Simulation summary

formula & symmetry & case & theory & result & experimental value \\
\hline
NaTlO2 & R-3m & - & GGA-PBEsol & Voigt–Reuss–Hill shear modulus 42.01 GPa; VRH Young's modulus 108.1 GPa; C$_{11}$ 170.4 GPa; C$_{12}$ 74.05 GPa; C$_{13}$ 44.64 GPa & - \\
zinc-blende BP & F-43m & - & GGA-PBEsol & Voigt–Reuss–Hill shear modulus 163.6 GPa; VRH Young's modulus 371.1 GPa; C$_{11}$ 346.0 GPa; C$_{12}$ 80.69 GPa; C$_{44}$ 188.1 GPa & shear modulus = 136 GPa, Young's modulus = 324 GPa, C11 = 315 GPa (cubic, single crystal, 298 K), C12 = 100 GPa (zincblende, 298 K, Brillouin scattering), C44 = 160 GPa (zincblende, 298 K, Brillouin scattering) \\
CaMnSO2 & P4/mmm & - & PET-OMat-S (machine-learned potential) & Voigt–Reuss–Hill shear modulus 43.25 GPa; VRH Young's modulus 111.0 GPa; highest zone-center phonon frequency of the computed cell 606.6 cm⁻¹; Poisson's ratio (Voigt–Reuss–Hill average) 0.284; polycrystalline longitudinal sound velocity 6.298 km s⁻¹; speed of sound (shear waves, polycrystal) 3.461 km s⁻¹ & - \\
In$_2$NP & R3m, #160 & - & PET-OMAD-S (machine-learned potential) & Voigt–Reuss–Hill shear modulus 34.61 GPa; VRH Young's modulus 91.51 GPa; C$_{11}$ 134.2 GPa; C$_{12}$ 55.05 GPa; C$_{13}$ 56.53 GPa; C$_{33}$ 170.9 GPa & - \\
ZnTe & F-43m & - & LDA & Voigt–Reuss–Hill shear modulus 26.08 GPa; VRH Young's modulus 67.92 GPa; C$_{11}$ 79.62 GPa; C$_{12}$ 45.94 GPa; C$_{44}$ 34.97 GPa & shear modulus = 23.5 GPa, Young's modulus = 61.1 GPa, C11 = 72.2 GPa (cubic), C12 = 42.3 GPa, C44 = 31.2 GPa (300 K) \\
HfSiC$_2$ & P$\bar{4}$m2, #115 & - & GGA-PBEsol & Voigt–Reuss–Hill shear modulus 37.32 GPa; VRH Young's modulus 104.6 GPa; C$_{11}$ 323.0 GPa; C$_{12}$ 64.24 GPa; C$_{13}$ 133.9 GPa; C$_{33}$ 278.8 GPa & - \\
BaGaSnH (barium gallium tin hydride) & P3m1, #156 & - & GGA-PBEsol & Voigt–Reuss–Hill shear modulus 32.50 GPa; VRH Young's modulus 77.60 GPa; C$_{11}$ 109.7 GPa; C$_{12}$ 22.66 GPa; C$_{13}$ 23.07 GPa & - \\
zinc-blende SiGe & - & - & GGA-PBEsol & Voigt–Reuss–Hill shear modulus 57.67 GPa; VRH Young's modulus 139.9 GPa; C$_{11}$ 138.6 GPa; C$_{12}$ 52.51 GPa; C$_{44}$ 70.14 GPa; highest zone-center phonon frequency of the computed cell 406.6 cm⁻¹ & - \\
antifluorite Mg$_2$Pb & - & - & PET-OMAD-S (machine-learned potential) & Voigt–Reuss–Hill shear modulus 25.30 GPa; VRH Young's modulus 62.49 GPa; C$_{11}$ 66.27 GPa; C$_{12}$ 25.83 GPa; C$_{44}$ 29.39 GPa; Poisson's ratio (Voigt–Reuss–Hill average) 0.235 & shear modulus = 28.3 GPa, Young's modulus = 68.2 GPa, C11 = 71.7 GPa, C12 = 22.1 GPa, C44 = 30.9 GPa, Poisson's ratio = 0.21 \\
NbTiMo2 & Fm-3m & - & PET-MAD-S 1.6 (machine-learned potential) & Voigt–Reuss–Hill shear modulus 39.22 GPa; VRH Young's modulus 108.1 GPa; C$_{11}$ 213.4 GPa; C$_{12}$ 116.2 GPa; C$_{44}$ 33.96 GPa; Poisson's ratio (Voigt–Reuss–Hill average) 0.379 & - \\
Ti2Fe & I4/mcm & - & PET-OMAD-S (machine-learned potential) & Voigt–Reuss–Hill shear modulus 25.23 GPa; VRH Young's modulus 71.34 GPa; C$_{11}$ 178.4 GPa; C$_{12}$ 141.9 GPa; C$_{13}$ 92.13 GPa; C$_{33}$ 232.2 GPa & - \\
KF (potassium fluoride) & Fm$\bar{3}$m, #225 & external pressure of 10 GPa & GGA-PBEsol & Voigt–Reuss–Hill shear modulus 22.96 GPa; VRH Young's modulus 62.85 GPa; C$_{11}$ 178.1 GPa; C$_{12}$ 30.43 GPa; C$_{44}$ 7.59 GPa & KF (Fm-3m) at ambient pressure: shear modulus = 16.4 GPa (single crystal, Voigt-Reuss-Hill average of single-crystal constants), Young's modulus = 41 GPa, C11 = 67.06 GPa (single crystal, 240 K), C12 = 14.27 GPa (single crystal, 298 K); KF (rocksalt, Fm-3m) at ambient pressure: C44 = 12.5 GPa \\
TiRuAgAl & I-4m2 & - & PET-OMat-S (machine-learned potential) & Voigt–Reuss–Hill shear modulus 28.88 GPa; VRH Young's modulus 81.58 GPa; C$_{11}$ 181.6 GPa; C$_{12}$ 176.9 GPa; C$_{13}$ 114.2 GPa; C$_{33}$ 224.7 GPa & - \\
AlB$_3$N$_4$ & P$\bar{4}$m2, #115 & - & GGA-PBEsol & Voigt–Reuss–Hill shear modulus 249.8 GPa; VRH Young's modulus 595.0 GPa; C$_{11}$ 732.7 GPa; C$_{12}$ 38.05 GPa; C$_{13}$ 173.8 GPa & - \\
KCl (potassium chloride) & - & - & GGA-PBEsol & Voigt–Reuss–Hill shear modulus 10.17 GPa; VRH Young's modulus 25.92 GPa; C$_{11}$ 45.15 GPa; C$_{12}$ 6.15 GPa; C$_{44}$ 6.37 GPa; Poisson's ratio (Voigt–Reuss–Hill average) 0.274 & shear modulus = 9.44 GPa, Young's modulus = 25 GPa (cubic, 293 K, polycrystalline average calculated from single-crystal elastic data), C11 = 39.8 GPa (rock-salt, single crystal, 293 K), C12 = 6.6 GPa (single crystal, 300 K), C44 = 6.3 GPa (cubic, single crystal), Poisson's ratio = 0.279 (295 K, Voigt-Reuss-Hill average of measured elastic constants) \\
intermetallic Mo$_2$CoNi & Pmmm, #47 & - & PET-OMat-S (machine-learned potential) & Voigt–Reuss–Hill shear modulus 102.6 GPa; VRH Young's modulus 269.2 GPa; Poisson's ratio (Voigt–Reuss–Hill average) 0.312; polycrystalline longitudinal sound velocity 6.164 km s⁻¹; speed of sound (shear waves, polycrystal) 3.223 km s⁻¹; Debye temperature (elastic) 456.4 K & - \\
wurtzite AlP & P63mc & - & PET-OMAD-S (machine-learned potential) & Voigt–Reuss–Hill shear modulus 40.24 GPa; VRH Young's modulus 103.8 GPa; C$_{11}$ 140.9 GPa; C$_{12}$ 60.21 GPa; C$_{13}$ 44.19 GPa; C$_{33}$ 161.5 GPa & - \\
HgTe & F-43m & at 8 GPa & GGA-PBEsol & Voigt–Reuss–Hill shear modulus 8.65 GPa; VRH Young's modulus 25.06 GPa; C$_{11}$ 86.55 GPa; C$_{12}$ 78.39 GPa; C$_{44}$ 14.23 GPa; Poisson's ratio (Voigt–Reuss–Hill average) 0.449 & HgTe (F-43m) at ambient pressure: shear modulus = 14.6 GPa (290 K, Hill average from single-crystal stiffnesses), Young's modulus = 39.4 GPa (290 K, Hill average from single-crystal stiffnesses), C44 = 21.2 GPa (300 K), Poisson's ratio = 0.344 (isotropic average of measured elastic constants); HgTe (zincblende, F-43m) at ambient pressure: C11 = 54.8 GPa (290 K), C12 = 38.1 GPa (290 K) \\
HgSnSTe & P4/mmm, #123 & - & PET-OMat-S (machine-learned potential) & Voigt–Reuss–Hill shear modulus 18.67 GPa; VRH Young's modulus 49.14 GPa; C$_{11}$ 54.47 GPa; C$_{12}$ 36.58 GPa; C$_{13}$ 25.76 GPa; C$_{33}$ 134.6 GPa & - \\
W3Ge2Si4 & Cm & - & PET-OMat-S (machine-learned potential) & Voigt–Reuss–Hill shear modulus 143.6 GPa; VRH Young's modulus 347.1 GPa; Poisson's ratio (Voigt–Reuss–Hill average) 0.208; polycrystalline longitudinal sound velocity 6.096 km s⁻¹; speed of sound (shear waves, polycrystal) 3.701 km s⁻¹; Debye temperature (elastic) 502.3 K & - \\
palladinite (PdO) & - & - & PET-OMAD-S (machine-learned potential) & Voigt–Reuss–Hill shear modulus 33.96 GPa; VRH Young's modulus 95.41 GPa; C$_{11}$ 212.5 GPa; C$_{12}$ 98.90 GPa; C$_{13}$ 163.2 GPa; C$_{33}$ 325.3 GPa & - \\
ScAl$_2$N$_3$ (scandium aluminum nitride) & I$\bar{4}$m2, #119 & -1% uniaxial strain parallel to [110] & GGA-PBEsol & Voigt–Reuss–Hill shear modulus 68.78 GPa; VRH Young's modulus 183.1 GPa; strain energy 0.417 meV atom⁻¹; uniaxial tensile stress (negative in compression) -1.098 GPa; Poisson's ratio (Voigt–Reuss–Hill average) 0.331 & - \\
WTaCSi & Pmm2, #25 & - & PET-OMat-S (machine-learned potential) & Voigt–Reuss–Hill shear modulus 95.06 GPa; VRH Young's modulus 249.9 GPa; Poisson's ratio (Voigt–Reuss–Hill average) 0.314; polycrystalline longitudinal sound velocity 5.359 km s⁻¹; speed of sound (shear waves, polycrystal) 2.789 km s⁻¹; Debye temperature (elastic) 387.8 K & - \\
Zn$_2$STe & P3m1, #156 & - & GGA-PBEsol & Voigt–Reuss–Hill shear modulus 26.69 GPa; VRH Young's modulus 69.81 GPa; C$_{11}$ 97.44 GPa; C$_{12}$ 43.68 GPa; C$_{13}$ 35.74 GPa & - \\